Compound  Space group  System  Functional  Remark  Calculated Eg [eV]  expt.
PtCuAl  P3m1  -  LDA  -  0.0  -
zinc-blende GaSb  F-43m  at 0.5 GPa  LDA  doubtful: the gap is so narrow that the bands may be crossed or inverted  0.1  GaSb (zincblende, F-43m) at ambient pressure: band gap = 0.81 eV (4 K)
TiV₂CN₂  P6̄m2  constrained to the TiW₂CN₂ lattice  PBEsol  -  0.0  -
alpha-zinc dichloride  -  -  GW (G0W0@r2SCAN)  -  7.0  -